Computed values

| Formula | Space group | Functional | γ [mJ/(mol K²)] | observed |
|---|---|---|---|---|
| ScS | P63/mmc | PBEsol with the coupling to phonons | 2.71 | ScS (Fm-3m): Sommerfeld coefficient 5.16 mJ/(mol K²) (below 9 K, from the specific heat, on a polycrystal) |